First-principles data

compound & symmetry & case & functional & remark & result & expt. \\
\hline
C₇H₁₃EuN₂O₁₂ & P-1 & - & r²SCAN+rVV10 & - & H–O nearest-neighbor distance 0.96 Å; H–C nearest-neighbor distance 1.08 Å; C–O nearest-neighbor distance 1.24 Å; N–C nearest-neighbor distance 1.32 Å; Eu–O nearest-neighbor distance 2.40 Å & - \\
Na4HgBi2 & R-3m & - & r²SCAN+rVV10 shifted to the HSE06 gap & - & zero-frequency electronic refractive index 2.96; optical permittivity ε$_{opt}$ 8.78; long-wavelength birefringence 1.092; birefringence value (Δn) at λ = 589 nm 4.107; direct absorption onset at α = 1 μm⁻¹ 1.06 eV & - \\
O3-NaCoO2 & R-3m & at 300 K & r²SCAN+U & - & lattice thermal conductivity (k$_L$) 41 W m⁻¹ K⁻¹; lattice thermal conductivity κ$_l$ in the absence of isotopic disorder 41 W m⁻¹ K⁻¹; lattice thermal conductivity at a crystallite size of 100 nm 27 W m⁻¹ K⁻¹; lattice thermal diffusivity α$_L$ 13 mm²/s; constant-volume heat capacity 3.24 MJ/(m³ K); heat-capacity-weighted anharmonic phonon linewidth as a percentage of frequency 0.79 & thermal conductivity 37 W/(m K) (in the basal plane, 300 K) \\
tetragonal ScZrZnAl & P4mm, tetragonal & - & r²SCAN & - & ε′(633 nm) 2.8; imaginary part of the dielectric function at 633 nm 27 & - \\
orthorhombic Mn$_5$Ga$_3$ & Cmmm, orthorhombic & - & r²SCAN & - & ΔE$_f$ -0.2 eV atom⁻¹ & - \\
trigonal Co$_{17}$Ag$_{20}$GaGe$_3$ & P$\bar{3}$, trigonal & (0001) facet, slab: large & r²SCAN & - & ΔE$_{ads}$(CH$_3$) at the r²SCAN level 0.97 eV & - \\
rhombohedral Fe$_8$Ga & R$\bar{3}$, rhombohedral & (11$\bar{2}$0) facet & r²SCAN & - & γ$_{surf}$ 2.5 J/m² & - \\
cubic YScIrCu & F$\bar{4}$3m, cubic & - & r²SCAN & - & bare conduction-electron plasma energy E$_p$ 5.03 eV; first (lowest) plasmon energy 12.70 eV; plasmonic figure of merit −ε′/ε″ at 633 nm 0.04; total solar absorptance of an opaque surface 43 %; VLT (10 nm film) 37 %; mean ε2 over 800–2500 nm (interband only, no Drude term) 28 & - \\
rhombohedral K$_2$ZnGeBr$_6$ & R3, rhombohedral & - & r²SCAN+rVV10 & - & electron density-of-states effective mass 0.62 m_e; N$_C$ (300 K) 1.2e+19 per cm³; ΔE to next CB 1.48 eV; effective mass of holes 2.8 m_e; m$_h$* (DOS) 9.5 m_e; effective DOS N$_v$ (T = 300 K) 7.4e+20 per cm³ & - \\
monoclinic Mn$_2$O(PO$_4$) & C2/c, monoclinic & - & r²SCAN+U & - & energy above the convex hull 5 meV atom⁻¹; ρ 4.06 g/cm³ & - \\
tetragonal K$_4$OsO$_4$ & I4/m, tetragonal & - & r²SCAN & - & energy above the convex hull 0.0 meV atom⁻¹; atomization energy per atom 4.02 eV atom⁻¹; ρ 4.18 g/cm³; formation energy per atom including spin-orbit coupling -1.471 eV atom⁻¹ & - \\
monoclinic Sr$_3$Mg$_7$Pd$_4$ & C2/m, monoclinic & - & r²SCAN & - & ε$_2$ at 3 eV excluding the intraband (Drude) term 5.4; ε$_2$ at 5 eV excluding the intraband (Drude) term 2.4 & - \\
3C-SiC & F-43m & - & r²SCAN & - & highest linear electro-optical (Pockels) coefficient 0.55 pm/V; maximum n³r 9.23 pm/V; max. EO figure of merit n³r/ε$_r$ (ε$_r$ parallel to the field) 0.94 pm/V; index of refraction (n) 2.554 & refractive index 2.66 (beta, at 568 nm) \\
hexagonal AlLuO$_3$ & P$\bar{6}$m2, hexagonal & - & r²SCAN+D3(BJ) & - & volume per atom 14 Å³ per atom & - \\
CaTi(SO4)3 & R3c & holes & r²SCAN+SOC & The holes are so heavy that they may hop rather than move in bands, which the calculation assumes & S at carrier concentration 1e+18 cm⁻³ and T = 900 K 827 uV/K; S at carrier concentration 1e+19 cm⁻³ and T = 900 K 628 uV/K; S at carrier concentration 1e+20 cm⁻³ and T = 900 K 430 uV/K; S at carrier concentration 1e+21 cm⁻³ and T = 900 K 230 uV/K & - \\
rhombohedral NbS$_2$ (niobium disulphide) & R$\bar{3}$m, rhombohedral & uniaxial strain ε = -1% along [11$\bar{2}$0] & HSE06+D3(BJ) & - & theoretical bandgap energy 0.0 eV & unstrained NbS2 (phase not stated): band gap 0 eV (a metal, no gap) \\
TaNbS4 & P1 & - & r²SCAN+D3(BJ) & - & ρ 5.729 g/cm³; ⟨d$_{NN}$⟩ 2.452 Å; lattice parameter a 7.192 Å; lattice constant b 8.799 Å; c-axis lattice parameter 8.807 Å & - \\
orthorhombic Mg$_2$MnNi$_2$ & Immm, orthorhombic & - & r²SCAN & - & ΔE$_f$ -0.1 eV atom⁻¹ & - \\
monoclinic In$_5$Ga$_2$Sn$_4$ & P2/m, monoclinic & - & r²SCAN & - & ε$_2$ at 3 eV excluding the intraband (Drude) term 6.0; ε$_2$ at 5 eV excluding the intraband (Drude) term 1.2 & - \\
tetragonal BaFe$_2$PAs & I4mm, tetragonal & uniaxial strain ε = -1.5% along [100] & r²SCAN & - & DOS within ~0.2 eV of E$_F$ 0.560 states/eV per atom; E$_{strained}$ − E$_{unstrained}$ 1.916 meV atom⁻¹; uniaxial normal stress (compression negative) -2.191 GPa & - \\
rhombohedral In$_4$AlN$_5$ & R3m, rhombohedral & - & r²SCAN & - & lowest optical phonon frequency at Γ (imaginary shown as negative) 55.44 cm-1 & - \\
Ca2VO4Cl & Pbcm & S on Cl's site & HSE & - & (+3/+2) thermodynamic transition level above the valence band edge 0.98 eV; (+3/+2) thermodynamic transition level below the conduction band edge 3.95 eV; (+2/+1) thermodynamic transition level above the valence band edge 1.03 eV; (+2/+1) thermodynamic transition level below the conduction band edge 3.90 eV; (+1/0) thermodynamic transition level above the valence band edge 2.01 eV; (+1/0) thermodynamic transition level below the conduction band edge 2.92 eV & - \\
trigonal In$_2$Al$_4$PSb$_5$ & P3m1, trigonal & - & BEEF-vdW & - & 589 nm reflectivity 41.07 %; n(589 nm) 4.438; extinction coefficient k at 589 nm 0.743; n(193 nm) 0.828; extinction coefficient k at 193 nm 2.153 & - \\
tetragonal HfW$_2$N & P4/nmm, tetragonal & - & GGA-PBEsol & - & DOS within ~0.2 eV of E$_F$ 0.494 states/eV per atom & - \\